Calculated properties

Task: estimate the r2SCAN result for RbPt3B2 [P6/mmm].
Answer: bulk modulus 169 GPa

Q: What does PBEsol give for trigonal SnGaSrH [P3m1, no. 156] (-0.8% biaxial strain parallel to (0001))?
A: The bulk modulus is 47 GPa.

Task: estimate the PET-MAD-S 1.6 (machine-learned potential) result for tetragonal W3Nb [P4/mmm, no. 123].
Answer: bulk modulus 201 GPa

Task: estimate the r2SCAN result for monoclinic Cu4PbSrO4 [C2, no. 5] (non-spin-polarized).
Answer: bulk modulus 59 GPa

Task: estimate the PBEsol result for cuprite (Cu2O).
Answer: bulk modulus 130 GPa
Experimentally, it has a bulk modulus of 111.96 GPa (298 K, adiabatic).

Q: What does PET-OMAD-S (machine-learned potential) give for trigonal GaBaSiH [P3m1, no. 156]?
A: The bulk modulus is 49 GPa.

Task: estimate the r2SCAN+rVV10 result for hexagonal KV3O12Se2 [P6_3, no. 173].
Answer: bulk modulus 44 GPa

Task: estimate the PBEsol result for tetragonal Al2GaN3 [I4/mmm, no. 139].
Answer: bulk modulus 253 GPa

Q: What does r2SCAN+rVV10 give for trigonal MoVSeS3 [P3m1, no. 156]?
A: The bulk modulus is 52 GPa.

Q: What does PBEsol give for delafossite AlCuO2 [R-3m, no. 166] (under 4 GPa pressure)?
A: The bulk modulus is 199 GPa.
In the lab, AlCuO2 (R-3m) shows a bulk modulus of 200 GPa (high-pressure X-ray diffraction).

Q: What does r2SCAN give for trigonal MoHfSi [P3m1, no. 156]?
A: The bulk modulus is 151 GPa.

Q: What does PET-OMAD-S (machine-learned potential) give for tetragonal Al2Ru [I4/mmm, no. 139]?
A: The bulk modulus is 167 GPa.

Q: What does PET-MAD-S 1.6 (machine-learned potential) give for Na2Mg2SbAs [Pmma] (1 + 1 superlattice)?
A: The bulk modulus is 29 GPa.

Q: What does r2SCAN give for cubic PN2 [Pa-3, no. 205]?
A: The bulk modulus is 190 GPa.

Task: estimate the r2SCAN result for NaGaMo2O8 [P-3m1].
Answer: bulk modulus 57 GPa

Q: What does r2SCAN+rVV10 give for tetragonal Ga2FeSe4 [P-42c, no. 112]?
A: The bulk modulus is 44 GPa.

Task: estimate the PBEsol result for Sc3InN4 [Pm-3m].
Answer: bulk modulus 204 GPa

Task: estimate the r2SCAN result for CoNiP4 [P21/c].
Answer: bulk modulus 158 GPa

Q: What does SevenNet-0 (machine-learned potential) give for triclinic WZr3O8 [P1, no. 1]?
A: The bulk modulus is 147 GPa.

Task: estimate the PBEsol result for NaInSe2 [R-3m] (at 1 GPa).
Answer: bulk modulus 47 GPa

Task: estimate the PBEsol result for tetragonal BAsO4 [I-4, no. 82] (constrained to the BPO4 lattice).
Answer: bulk modulus 71 GPa
Experimentally, BAsO4 (I-4) has a bulk modulus of 49 GPa (powder, high-pressure X-ray diffraction).

Q: What does r2SCAN give for cubic GaTiOs2 [Fm-3m, no. 225]?
A: The bulk modulus is 267 GPa.

Task: estimate the PET-OMAD-S (machine-learned potential) result for tetragonal MoB [I4_1/amd, no. 141].
Answer: bulk modulus 283 GPa
Experiment gives it a bulk modulus of 311 GPa (powder, angle-dispersive X-ray diffraction in a diamond anvil cell).

Task: estimate the PBE result for CuAu-ordered InGaSb2 [P-4m2].
Answer: bulk modulus 41 GPa